[r2SCAN+rVV10] amorphous Si-Al-O-N (cation ratio Si:Al = 72:28, N/(N+O) = 0.37) (remark: a learned potential made the glass; this method failed its lab check; its conductivities tend to be low): kAF (T = 600 K) = 1.42 W/(m K)
[r2SCAN+rVV10] C₁₀H₁₂N₈S₂Zn in C2/c, No. 15: density of states effective mass for electrons = 7.7 m₀, CB effective density of states at 300 K = 5.4e+20 cm⁻³, CB1–CB2 separation = 0.00 eV, mh = 34 m₀, DOS effective mass m*_DOS (holes) = 17 m₀, 300 K effective density of valence-band states NV = 1.8e+21 cm⁻³
[TASK] Ni5Si in Cmmm, spins ferromagnetic: DOS near EF (about ±0.4 eV) = 0.830 states/eV per atom, near-EF spin polarization = -50.25 %, largest local spin magnetic moment μ_spin = 0.419 Bohr magnetons
[GFN1-xTB (tight binding)] WZ indium phosphide, ε_[11̄00] = +0.5%, uniaxial: cell volume per atom = 27 Å³/atom [measured: unstrained InP (F-43m): volume 25.27 Å³/atom (diffraction)]
[r²SCAN] La3InS6 in P21212 (remark: signs depend on the cell's orientation): second-order non-linear optical coefficient d14 = -1.61 pm/V
[r²SCAN] Y₂ScPtAu₂In₃ in Amm2, No. 38: density of states at the Fermi level = 0.44 per eV per atom
[r²SCAN] Ti₂S in Pnnm, No. 58: magnetic moment per atom = 0.0 μB per atom
[SevenNet-l3i5 (machine-learned potential)] Li2RuIn in F-43m: frequency of the lowest Γ-point optical mode (negative values denote imaginary frequencies) = 151.2 cm-1
[LDA] Cd2Zn3S2Se3 in Imm2, (100) surface, 8.0 Å film (remark: doubtful: it includes the strain energy of another functional's geometry): surface energy γ = 0.5 J/m^2
[r2SCAN+rVV10] amorphous Si93Al7 oxynitride with 61% N (remark: a learned potential made the glass; this method failed its lab check; its conductivities tend to be low): kAF (T = 600 K) = 1.57 W/(m K)
[r2SCAN with spin–orbit coupling] MgTi₂Fe₈Ga in R3m, No. 160: spin magnetisation = 1.04 T
[r²SCAN] La₂Ni₂SbP in P6̄m2, No. 187: Vzz(La) = -3.19 ×10²¹ V/m², La quadrupolar asymmetry parameter ηQ = 0.00, unsigned quadrupole coupling constant (QCC) of La = 15.9 MHz, highest pure quadrupole resonance frequency of lanthanum = 3.41 MHz, Vzz(Sb) = 1.06 ×10²¹ V/m², Sb quadrupolar asymmetry parameter ηQ = 0.00
[r2SCAN+rVV10] MgNb₅Sb₂ in P4̄m2, No. 115: theoretical density = 8.19 g/cm3, energy above the convex hull of competing phases = 194 meV atom⁻¹, atomization energy per atom = 5.34 eV/atom, electronic density of states at the Fermi level N(EF) = 0.66 per eV per atom
[r²SCAN] BaAlSi in P6₃/mmc, No. 194: ħω_p = 3.33 eV, vF,rms = 5.08 ×10⁵ m/s, product of electrical resistivity ρ and carrier mean free path λ = 22.8 ×10⁻¹⁶ Ω m², plasma frequency along the direction where it is lowest = 2.19 eV, Drude plasma energy (maximum over directions) = 3.77 eV, figure of merit ρλ along the optimal transport axis = 18.0 ×10⁻¹⁶ Ω m²
[r²SCAN] magnesium metasilicate post-perovskite: formation enthalpy = -2.9 eV/atom [measured: MgSiO3 (enstatite, Pbca): formation enthalpy -1545.6 kJ/mol (298.15 K)]
[r²SCAN] Sr₂PdPt₄As₃ in P4̄m2, No. 115: average interband dielectric loss factor ε″ over the 800–2500 nm band = 22